Computed values

Sc6AlGaSi4 [C2/m], -0.8% biaxial strain in the (001) plane; PET-OMAD-S (machine-learned potential) (remark: without LO-TO splitting); highest optical phonon frequency at Γ: 393 cm^-1
CaMg [Pm-3m]; BLYP (remark: without LO-TO splitting); highest optical phonon frequency at Γ: 188 cm^-1
Ti2WAl9 [Fmmm]; PET-OMat-S (machine-learned potential) (remark: without LO-TO splitting); highest optical phonon frequency at Γ: 389 cm^-1
SrAg2Te2 [P-3m1]; DFT-PBEsol (remark: without LO-TO splitting); highest optical phonon frequency at Γ: 130 cm^-1
LaAuZnGa2 [I-4m2]; HSEsol (remark: without LO-TO splitting); highest optical phonon frequency at Γ: 235 cm^-1
ZrCuAl2 [P4/mmm]; optB88-vdW (remark: without LO-TO splitting); highest optical phonon frequency at Γ: 324 cm^-1
Al7As4Sb3 [R3]; SevenNet-l3i5 (machine-learned potential) (remark: without LO-TO splitting); highest optical phonon frequency at Γ: 325 cm^-1
2H-tungsten telluride, +0.8% uniaxial strain along [0001]; vdW-DF-cx (remark: without LO-TO splitting); highest optical phonon frequency at Γ: 245 cm^-1
BeInAlSe4 [I-4]; DFT-PBEsol (remark: without LO-TO splitting); highest optical phonon frequency at Γ: 487 cm^-1
CoNi2In2 [P3m1]; PET-OMat-S (machine-learned potential) (remark: without LO-TO splitting); highest optical phonon frequency at Γ: 226 cm^-1
Pd6AgAu3Sn2 [Cm]; DFT-r2SCAN (remark: without LO-TO splitting); highest optical phonon frequency at Γ: 187 cm^-1
BSi2P [I-42d]; PET-MAD-S 1.6 (machine-learned potential) (remark: without LO-TO splitting); highest optical phonon frequency at Γ: 749 cm^-1
Cu2ZnPbS4 [I-4]; DFT-PBEsol (remark: without LO-TO splitting); highest optical phonon frequency at Γ: 306 cm^-1
CuGaCr4Se8 [F-43m]; DFT-r2SCAN (remark: without LO-TO splitting); highest optical phonon frequency at Γ: 299 cm^-1
BaIn2(P2O7)2 [C2/c]; DFT-r2SCAN (remark: without LO-TO splitting); highest optical phonon frequency at Γ: 1230 cm^-1
titanium trisulfide [P21/m]; vdW-DF3-opt2 (remark: without LO-TO splitting); highest optical phonon frequency at Γ: 531 cm^-1; vs observed: highest zone-centre phonon 556 cm⁻¹ (monoclinic, 300 K, Raman spectroscopy)
Zn4V2O9 [P21]; DFT-r2SCAN (remark: without LO-TO splitting); highest optical phonon frequency at Γ: 971 cm^-1
Mg3STe2 [P-3m1]; PET-OMAD-S+D3(BJ) (machine-learned potential) (remark: without LO-TO splitting); highest optical phonon frequency at Γ: 300 cm^-1
CsCaSbBr6 [P312]; DFT-r2SCAN (remark: without LO-TO splitting); highest optical phonon frequency at Γ: 214 cm^-1
Nb11W [Immm]; PET-OMat-S (machine-learned potential) (remark: without LO-TO splitting); highest optical phonon frequency at Γ: 199 cm^-1
cesium cyanide [Pmmn]; r²SCAN+D3(BJ)-ATM (remark: without LO-TO splitting); highest optical phonon frequency at Γ: 2139 cm^-1
Sc2Rh4SnGe [P4/nmm]; PET-OMat-S (machine-learned potential) (remark: without LO-TO splitting); highest optical phonon frequency at Γ: 291 cm^-1
double perovskite strontium aluminum tantalate; r²SCAN0 (remark: without LO-TO splitting); highest optical phonon frequency at Γ: 901 cm^-1
MgMn2B2 [I4/mmm]; MACE-MPA-0 (machine-learned potential) (remark: without LO-TO splitting); highest optical phonon frequency at Γ: 495 cm^-1